DFT results

Compound	Space group	Case	Method	Remark	Highest zone-center phonon [cm⁻¹]	expt.
Zn2GeO4	R-3	-1% uniaxial strain along [0001]	PBEsol	without LO-TO splitting	773	unstrained Zn2GeO4 (R-3): highest zone-centre phonon = 802 cm⁻¹ (micro-Raman)
trigonal tantalum vanadium molybdenum sulfide (TaVMoS6)	P3m1, trigonal	-	rVV10	without LO-TO splitting	427	-